First-principles data

According to vdW-DF-cx, VTi2SiC4 (space group P3m1) (-1.5% uniaxial strain along [11-20]) has a density of states within about 0.2 eV of the Fermi level of 0.345 states/eV per atom.
At the HISS level, CoNi3 (space group I4/mmm) shows a density of states within about 0.2 eV of the Fermi level of 0.368 states/eV per atom, a spin polarisation near the Fermi level of -46.15 % and a largest spin moment on one atom of 2.250 μB. In experiments on CoNi3 (alloy, Fm-3m), the ordered moment is 1.9 μB (for Co, neutron diffuse scattering).